| Crystal | Symmetry | System | Method | Remark | Result | measured |
|---|---|---|---|---|---|---|
| rutile-type RuO2 | - | - | PBEsol+DMFT | - | γ 14.049 mJ/(mol K²) | Sommerfeld coefficient 5.13 mJ/(mol K²) (from 1.1 to 10 K, from the heat capacity, on a single crystal) |
| SbSiSe4 | C2/m, no. 12 | - | PET-MAD, harmonic, at constant volume, on a structure that the potential relaxed and DFT didn't | - | harmonic vibrational heat capacity at T = 298 K using a machine-learning force field (MLFF) 139.2 J/(mol K) | - |
| Nb2C | Pnnm, no. 58 | - | PBEsol+DMFT | - | γ 3.453 mJ/(mol K²) | NbC0.5 (alloy, orthorhombic): Sommerfeld coefficient 0.839 mJ/(mol K²) |
| Bi3AsSe2 | C2/c | - | r²SCAN+rVV10 | - | energy above the ground-state hull 125 meV atom⁻¹; cohesive energy of the solid 2.82 eV per atom; N(EF) 0.50 per eV per atom; bare linear specific-heat coefficient γb 7.02 mJ/(mol K²); mass per unit volume 8.70 g/cm³; heat of formation with spin-orbit effects included -0.120 eV per atom | - |
| BaIrIn4 | Pmma, no. 51 | - | r2SCAN | - | Cv (T = 50 K) 81.0 J/(mol K); Cv (T = 100 K) 124.2 J/(mol K); Cv (T = 200 K) 142.2 J/(mol K); Cv (T = 298 K) 146.4 J/(mol K); Cv (T = 600 K) 148.8 J/(mol K); Cv (T = 1000 K) 149.4 J/(mol K) | - |
| Cu2Au2Ge | C2/m, no. 12 | - | r2SCAN | - | energy above the ground-state hull 134 meV atom⁻¹; cohesive energy of the solid 3.61 eV per atom; N(EF) 0.26 per eV per atom; bare linear specific-heat coefficient γb 3.05 mJ/(mol K²); mass per unit volume 13.03 g/cm³; heat of formation with spin-orbit effects included 0.083 eV per atom | - |
| cubic SiAs2 | - | - | r2SCAN | - | lowest zone-centre optic mode frequency (negative when imaginary) 112.8 1/cm; average linear thermal expansion coefficient at room temperature 10.96 ×10⁻⁶ K⁻¹; Grüneisen constant γ at room temperature 1.438; constant-pressure heat capacity at room temperature 69.66 J/(mol K); absolute entropy at 298.15 K 84.54 J/(mol K) | - |
| Sc2ZrN2 | Immm | - | r2SCAN | - | energy above the ground-state hull 68 meV atom⁻¹; cohesive energy of the solid 6.35 eV per atom; N(EF) 0.51 per eV per atom; bare linear specific-heat coefficient γb 6.00 mJ/(mol K²); mass per unit volume 4.90 g/cm³ | - |
| TiAg | P-3m1, no. 164 | 2/2 SL | PBEsol+DMFT | - | γ 4.824 mJ/(mol K²) | - |
| EuCd2P2 | P-3m1 | - | r2SCAN | - | energy above the ground-state hull 0.0 meV atom⁻¹; cohesive energy of the solid 2.98 eV per atom; N(EF) 0.02 per eV per atom; bare linear specific-heat coefficient γb 0.25 mJ/(mol K²); mass per unit volume 6.29 g/cm³ | - |
| V5Ge3 | P63/mcm, no. 193 | -1.5% (0001) biaxial strain | PBEsol+DMFT | - | γ 30.080 mJ/(mol K²) | - |
| Co2PtCu2 | Immm, no. 71 | (110)-oriented surface, slab thickness = 6.3 Å | PBEsol+DMFT | - | γ 126.70 mJ/(mol K²) | - |
| Ta5Co | C2/m, no. 12 | - | PBEsol+DMFT | - | γ 11.298 mJ/(mol K²) | - |
| HfZrTi2As2 | I4mm, no. 107 | pressurized to 2.5 GPa | PBEsol+DMFT | - | γ 7.962 mJ/(mol K²) | - |
| Sr2NiGe2 | C2/m | - | r2SCAN | - | energy above the ground-state hull 93 meV atom⁻¹; cohesive energy of the solid 3.73 eV per atom; N(EF) 0.60 per eV per atom; bare linear specific-heat coefficient γb 7.10 mJ/(mol K²); mass per unit volume 5.21 g/cm³ | - |
| In3GaAl2Sb6 | Pmm2, no. 25 | - | PBEsol | - | lowest zone-centre optic mode frequency (negative when imaginary) 35.23 1/cm; average linear thermal expansion coefficient at room temperature 4.431 ×10⁻⁶ K⁻¹; Grüneisen constant γ at room temperature 0.512; constant-pressure heat capacity at room temperature 284.8 J/(mol K); absolute entropy at 298.15 K 481.9 J/(mol K) | - |
| NaC6O2Br4 | P21/c | - | r²SCAN+rVV10 | - | vibrational entropy at 50 K 47 J/(mol K); vibrational entropy at 100 K 112 J/(mol K); vibrational entropy at 200 K 214 J/(mol K); vibrational entropy at 298 K 292 J/(mol K); vibrational entropy at 600 K 463 J/(mol K); vibrational entropy at 1000 K 610 J/(mol K) | - |
| RhPdO2 | R-3m | - | PBEsol+DMFT | doubtful: the k-mesh, or the interpolation on it, may be too coarse | γ 1.824 mJ/(mol K²) | - |
| Ta2CrZn | P4/mmm, no. 123 | - | PBEsol+DMFT | - | γ 3.328 mJ/(mol K²) | - |
| CuMoO4 | P-1, no. 2 | - | r2SCAN | - | Cv (T = 50 K) 18.0 J/(mol K); Cv (T = 100 K) 47.4 J/(mol K); Cv (T = 200 K) 88.2 J/(mol K); Cv (T = 298 K) 111.0 J/(mol K); Cv (T = 600 K) 136.8 J/(mol K); Cv (T = 1000 K) 144.6 J/(mol K) | - |
| Y4In2O | I4/mmm, no. 139 | element: O | r²SCAN, harmonic, at constant volume | - | constant-volume heat capacity at 298 K (r2SCAN, harmonic approximation) 165.2 J/(mol K) | - |
| orthorhombic Ca2Si | Pnma | - | r2SCAN | - | Cv (T = 50 K) 18.9 J/(mol K); Cv (T = 100 K) 45.9 J/(mol K); Cv (T = 200 K) 65.1 J/(mol K); Cv (T = 298 K) 70.2 J/(mol K); Cv (T = 600 K) 73.5 J/(mol K); Cv (T = 1000 K) 74.4 J/(mol K) | - |
| BaPd3Ga | Cm, no. 8 | - | r2SCAN | - | energy above the ground-state hull 95 meV atom⁻¹; cohesive energy of the solid 4.04 eV per atom; N(EF) 0.37 per eV per atom; bare linear specific-heat coefficient γb 4.40 mJ/(mol K²); mass per unit volume 8.50 g/cm³ | - |
| CaPdAl | Pnma | - | r2SCAN | - | energy above the ground-state hull 0.0 meV atom⁻¹; cohesive energy of the solid 4.01 eV per atom; N(EF) 0.42 per eV per atom; bare linear specific-heat coefficient γb 2.97 mJ/(mol K²); mass per unit volume 4.74 g/cm³ | - |